Simulation summary

Task: estimate the PBE+D3 result for rock-salt BaS ((001)-plane biaxial strain: -1%).
Answer: average volume per atom 32.3 Å³/atom
In the lab, unstrained BaS (Fm-3m) shows a volume of 32.58 Å³/atom (diffraction).